Formula & Symmetry & System & Theory & Remark & Result & expt. \\
\hline
CuRhNb & I4mm, tetragonal & - & r²SCAN & - & wavelength (dip in reflectance) 400 nm; reflectance (dip in reflectance) 51 % & - \\
AlMgCa$_{2}$ & Fm$\bar{3}$m, cubic & - & r²SCAN & - & colour CIELAB (L*) 83; colour CIELAB (a*) -2; colour CIELAB (b*) -3; colour CIELAB (C*) 4 & - \\
V6IrGa & Pm-3 & - & r²SCAN & - & calculated band gap 0.00 eV & - \\
GaGeP & P3m1, trigonal & +1.5% shear strain between [0001] and [11-20] & Hartree-Fock+SOC & without LO-TO splitting & highest zone-center phonon 415 cm-1 & - \\
MgSeO$_{4}$ (magnesium selenate) & Cmcm, orthorhombic & - & r2SCAN, without spin-orbit coupling, at 300 K & - & density-of-states mass of the electrons 0.52 mₑ; density-of-states mass of the holes 3.11 mₑ & - \\
ordered Mg$_{0.25}$Hg$_{0.5}$Cd$_{0.25}$Te & I$\bar{4}$2m, tetragonal & - & r²SCAN & - & volume 35.0 Å³/atom & - \\
hexagonal Zr (0001) grown on hexagonal YCu$_{5}$ (0001) & - & - & r2SCAN+rVV10 & - & work of separation 3.44 J/m²; shortest distance across 2.54 Å; contact potential -0.26 eV & - \\
As$_{2}$Se$_{3}$ (diarsenic triselenide) & P$\bar{1}$, triclinic & hole-type charge carriers & r2SCAN with spin–orbit coupling & - & Seebeck coefficient at 600 K (doping 1e+18 per cm³) 600 μV/K; Seebeck coefficient at 600 K (doping 1e+19 per cm³) 402 μV/K; Seebeck coefficient at 600 K (doping 1e+20 per cm³) 210 μV/K; Seebeck coefficient at 600 K (doping 1e+21 per cm³) 61 μV/K & - \\
HfTl$_{2}$I$_{4}$Cl$_{2}$ & C2/m, monoclinic & - & r2SCAN+rVV10 shifted to the HSE06 gap & - & onset of direct absorption at 1 per μm 3.26 eV; calculated onset above band gap 0.34 eV; onset of direct absorption at 10 per μm 3.48 eV; direct absorption at 589 nm 0.00 per μm; efficiency of an ideal solar cell 0.5 μm thick by direct absorption 2.9 % & - \\
melt-quenched amorphous Zn-Mg-Sn-Ga-O (cation ratio Zn:Mg:Sn:Ga = 56:20:16:8) & - & - & r2SCAN with HSE06's shift & a learned potential made the glass & refractive index at 633 nm 1.983 & - \\
URbO$_{3}$ & Pm$\bar{3}$m, cubic & - & HSE06 & - & calculated band gap 3.44 eV & - \\
NbAgRb$_{2}$Se$_{4}$ & Fddd, orthorhombic & - & r2SCAN+rVV10 & - & highest mode slope 3.7 cm-1/GPa; highest mode Gruneisen parameter 0.21; least Gruneisen parameter of modes from 50 cm-1 0.15; bulk modulus 18 GPa & - \\
Sn$_{4}$Pd$_{3}$Ir & Pm, monoclinic & - & r²SCAN & - & elastic constant (C44) 52.3 GPa; elastic constant (C55) 76.5 GPa; elastic constant (C66) 83.4 GPa; elastic constant (C15) 1.1 GPa; elastic constant (C25) -3.7 GPa; elastic constant (C35) 1.5 GPa & - \\
CaGdSb & I4/mmm & (001) surface & r²SCAN & - & work function 2.19 eV & - \\
CuPd$_{6}$Ti$_{2}$ & Fmmm, orthorhombic & - & r²SCAN & - & field gradient Vzz (Ti) -0.79 ×10²¹ V/m²; field gradient's asymmetry (Ti) 0.02; quadrupole coupling size (Ti) 4.69 MHz; highest NQR line (Ti) 1.00 MHz; field gradient Vzz (Cu) -2.37 ×10²¹ V/m²; field gradient's asymmetry (Cu) 0.98 & - \\
LiH3O2 & C2/m & - & PBEsol+D3 & - & volume 6.9 Å³/atom & volume = 7.59 Å³/atom (diffraction) \\